Calculated properties

monoclinic AsFCl2 [Cm, no. 8]; PET-MAD-S 1.6+D3(BJ) (machine-learned potential) (remark: doubtful: it relaxed to a cell whose proportions differ from the given one's by over 8%; without LO-TO splitting); highest phonon wavenumber at q = 0 (without LO–TO splitting): 598 1/cm
Pt3Ga [I4/mcm]; DFT (r2SCAN) (remark: has imaginary modes; without LO-TO splitting); highest phonon wavenumber at q = 0 (without LO–TO splitting): 226 1/cm
trigonal Pt2MnO6 [P-31m, no. 162]; DFT (r2SCAN) (remark: without LO-TO splitting); highest phonon wavenumber at q = 0 (without LO–TO splitting): 671 1/cm
K2PtCl6-type TiRb2Cl6; DFT (r2SCAN) (remark: without LO-TO splitting); highest phonon wavenumber at q = 0 (without LO–TO splitting): 329 1/cm
hexagonal SnFe3; DFT (r2SCAN) (remark: without LO-TO splitting); highest phonon wavenumber at q = 0 (without LO–TO splitting): 266 1/cm
zincblende ZnSe [F-43m, no. 216]; MACE-MPA-0+D3(BJ) (machine-learned potential) (remark: without LO-TO splitting); highest phonon wavenumber at q = 0 (without LO–TO splitting): 205 1/cm; vs lab value: highest zone-centre phonon 205 cm⁻¹ (zinc blende, powder, 300 K, Raman scattering)
Pt2Mo-type Ni2V; MACE-MPA-0 (machine-learned potential) (remark: without LO-TO splitting); highest phonon wavenumber at q = 0 (without LO–TO splitting): 236 1/cm
Zn2HfZrN4 [P2/m]; DFT (r2SCAN) (remark: without LO-TO splitting); highest phonon wavenumber at q = 0 (without LO–TO splitting): 653 1/cm
tetragonal RhMoV2 [P4/mmm, no. 123]; MACE-MPA-0 (machine-learned potential) (remark: without LO-TO splitting); highest phonon wavenumber at q = 0 (without LO–TO splitting): 248 1/cm
Cd2HgSeTe2 [Cm]; DFT (r2SCAN) (remark: without LO-TO splitting); highest phonon wavenumber at q = 0 (without LO–TO splitting): 173 1/cm
VTe2 [P63mc]; r²SCAN+D3(BJ) (remark: without LO-TO splitting); highest phonon wavenumber at q = 0 (without LO–TO splitting): 267 1/cm
triclinic Ag3MnP2O8 [P-1, no. 2]; r²SCAN+U (remark: without LO-TO splitting); highest phonon wavenumber at q = 0 (without LO–TO splitting): 1087 1/cm
trigonal FeCaTeO6 [P312, no. 149]; r²SCAN+U (remark: Force constants that were fitted to randomly displaced supercells do give a clearly imaginary mode, which these waves may have missed; without LO-TO splitting); highest phonon wavenumber at q = 0 (without LO–TO splitting): 722 1/cm
cubic WV4Zr [F-43m, no. 216]; hybrid DFT (HSE06) (remark: without LO-TO splitting); highest phonon wavenumber at q = 0 (without LO–TO splitting): 316 1/cm
orthorhombic ordered Ba0.25Sr0.25Ca0.5S [Imma, no. 74]; r²SCAN+rVV10 (remark: without LO-TO splitting); highest phonon wavenumber at q = 0 (without LO–TO splitting): 268 1/cm
trigonal AlB2As3 [P3m1, no. 156]; DFT (r2SCAN) (remark: without LO-TO splitting); highest phonon wavenumber at q = 0 (without LO–TO splitting): 671 1/cm